Computed values

Formula & Symmetry & Theory & Result & observed \\
\hline
CoGdKO3 & Cmcm & r²SCAN+U & principal EFG component V_zz at the K site 0.84 ×10²¹ V/m²; EFG asymmetry parameter η at the K site 0.43; magnitude of C_Q(K) 1.22 MHz; highest K NQR frequency 0.630 MHz; principal EFG component V_zz at the Gd site 22.0 ×10²¹ V/m²; EFG asymmetry parameter η at the Gd site 0.78 & - \\
Ga3RuCa3 & C2/m & r²SCAN & principal EFG component V_zz at the Ru site -2.59 ×10²¹ V/m²; EFG asymmetry parameter η at the Ru site 0.14; magnitude of C_Q(Ru) 28.8 MHz; highest Ru NQR frequency 8.62 MHz & - \\
hcp indium & - & r²SCAN & principal EFG component V_zz at the In site 0.54 ×10²¹ V/m²; EFG asymmetry parameter η at the In site 0.00; magnitude of C_Q(In) 10.2 MHz; highest In NQR frequency 1.69 MHz & In (I4/mmm): quadrupole coupling 45.24 MHz (for In, for ¹¹⁵In, at 4.2 K, by nuclear quadrupole resonance, on a polycrystal) \\
Pt2Rh & P-3m1 & r²SCAN & principal EFG component V_zz at the Rh site 2.26 ×10²¹ V/m²; EFG asymmetry parameter η at the Rh site 0.00 & - \\